Q: What does r²SCAN give for NpNa$_{2}$KO$_{5}$ (space group Immm, No. 71)?
A: The hole mass (along b) is 2.2 m_e, the hole mass (along a) is 4.4 m_e and the hole mass (along c) is 12 m_e.

Task: estimate the r2SCAN+rVV10 result for EuLiBr$_{4}$ (space group I4$_{1}$/a, No. 88).
Answer: mean Bader basin volume (Li) 3.9 Å³, mean Bader basin volume (Eu) 18.2 Å³ and mean Bader basin volume (Br) 36.1 Å³

Task: estimate the r²SCAN result for NpNa$_{5}$O$_{6}$ (space group C2/m, No. 12).
Answer: vibrational free energy (50 K) 54 meV/atom, vibrational free energy (100 K) 52 meV/atom, vibrational free energy (200 K) 41 meV/atom, vibrational free energy (298 K) 22 meV/atom, vibrational free energy (600 K) -76 meV/atom and vibrational free energy (1000 K) -262 meV/atom

Task: estimate the r2SCAN shifted to the HSE06 gap result for IrRa$_{3}$O$_{6}$ (space group C2/m, No. 12).
Answer: refractive index at 589 nm (along b) 2.53, refractive index at 589 nm (at 4° from c) 2.55 and refractive index at 589 nm (nearly perpendicular to the bc plane) 2.73

Task: estimate the r²SCAN result for Au$_{2}$Cs$_{4}$O (space group C2/m, No. 12).
Answer: electrons per atom (filled shells, Cs 5p) 5.9, band centre from the valence band top (filled shells, Cs 5p) -8.89 eV, electrons per atom (filled shells, Au 5d) 10, band centre from the valence band top (filled shells, Au 5d) -2.76 eV, electrons per atom (filled shells, O 2p) 5.4 and band centre from the valence band top (filled shells, O 2p) -0.25 eV

Q: What does HSE06+SOC give for the Al$_{x}$Ga$_{1-x}$P (x = 0.8125)/GaP heterojunction, (001) orientation, at the in-plane lattice constant of GaP?
A: The electron barrier from the first layer into the second is 0.488 eV, the hole barrier from the first layer into the second is -0.478 eV, the calculated first layer's gap is 2.208 eV and the calculated second layer's gap is 2.218 eV.

Q: What does optB86b-vdW give for rhombohedral Bi$_{2}$Se$_{3}$ (space group R$\bar{3}$m, No. 166)?
A: The bulk modulus is 35 GPa.
As measured, Bi2Se3 (R-3m) has a bulk modulus of 32.9 GPa (powder, equation-of-state fit).

Task: estimate the r2SCAN+rVV10 result for U$_{2}$MgCs$_{2}$S$_{6}$ (space group C2/m, No. 12).
Answer: nearest neighbours (Mg–S) 2.66 Å, nearest neighbours (U–S) 2.70 Å and nearest neighbours (Cs–S) 3.47 Å